* c-elemental silicon, carbon–hydrogen defect pair (C_i–H_i): HSE06 hybrid DFT binding energy of the complex (positive = bound) for C_i (q = 0) + H_i (q = +1) ⇌ (C_i-H_i) (q = +1) 2.40 eV, binding energy of the complex (positive = bound) for C_i (q = 0) + H_i (q = 0) ⇌ (C_i-H_i) (q = 0) 2.76 eV, binding energy of the complex (positive = bound) for C_i (q = 0) + H_i (q = -1) ⇌ (C_i-H_i) (q = -1) 2.35 eV
* tetragonal Ca4Pd3Au (P4/mmm): r2SCAN meta-GGA single-crystal elastic constant C11 95.7 GPa, single-crystal elastic constant C12 41.1 GPa, single-crystal elastic constant C13 43.0 GPa, single-crystal elastic constant C33 92.5 GPa, single-crystal elastic constant C44 26.6 GPa, single-crystal elastic constant C66 25.6 GPa
* cubic CaMgAl4 (F-43m): r2SCAN meta-GGA compression modulus 63 GPa
* NbIr3–diamond(100) interface: r2SCAN meta-GGA interfacial energy 4.62 J/m²
* monoclinic Zn9Ga4Te11 (Pm): r2SCAN meta-GGA energy relative to the most stable decomposition products 21 meV atom⁻¹
* orthorhombic Pt5Al3 (Pbam): r2SCAN meta-GGA density of states within about 0.4 eV of the Fermi energy 0.272 states/eV per atom, Voigt–Reuss–Hill shear modulus 73.02 GPa, E_Hill 197.3 GPa, ν_VRH 0.351, longitudinal sound speed in the polycrystalline material 4.591 km/s, isotropic aggregate V_S 2.199 km/s
* FeSi-type ruthenium monosilicide, silicon-site antimony (Sb_Si): r²SCAN with HSE06 band edges (remark: further charges may be stable) charge-state transition level (+/0) referenced to the VBM 0.65 eV, charge-state transition level (+/0) under the CBM 0.10 eV
* tetragonal ordered Ba0.5Sr0.5O (P4/mmm): HISS calculated energy band gap 4.17 eV
* monoclinic CsRbBeF4 (P21/m): r2SCAN meta-GGA ∂E_g/∂p 252 meV/GPa, calculated band gap volume deformation potential -5.23 eV, calculated V(∂E_g^dir/∂V) -5.42 eV, bulk modulus (K) 20.7 GPa
* Ag(100)/Te2SO7(010) interface: r²SCAN+rVV10 smallest cross-interface atomic separation 2.52 Å, interface dipole potential -0.373 eV
* cubic ordered In0.75Al0.25P (P-43m): GW (G₀W₀@r²SCAN) calculated energy band gap 2.11 eV; vs experiment: In0.75Al0.25P (alloy, P63mc): band gap = 2.05 eV (nanostructure, 300 K, cathodoluminescence)
* L12 Fe3Ge, -2% uniaxial strain parallel to [111]: HSE06 hybrid DFT minimum optical phonon frequency ω_min at the Γ point (imaginary modes negative) 193.8 cm⁻¹
* tetragonal BeCu2SiS4 (I-42m), biaxially strained by +1% in the (100) plane: GGA-PBEsol average volume per atom 16.4 Å3/atom
* alpha-cristobalite germanium oxide (P41212), biaxially strained by +1% in the (110) plane: DFT-LDA strain energy 0.406 meV atom⁻¹, avg. in-plane stress (+ = tension) 0.445 GPa
* orthorhombic ZnBeTe2 (Pmn21), tellurium-site fluorine (F_Te), Wyckoff position 2a at (0, 0.39, 0.27), chemical potentials most favourable to the defect: r²SCAN+rVV10 with HSE06 band edges formation energy with the Fermi level at midgap 2.82 eV
* triclinic Gd5Mo2O12 (P1): r²SCAN+U average volume per atom 13.8 Å3/atom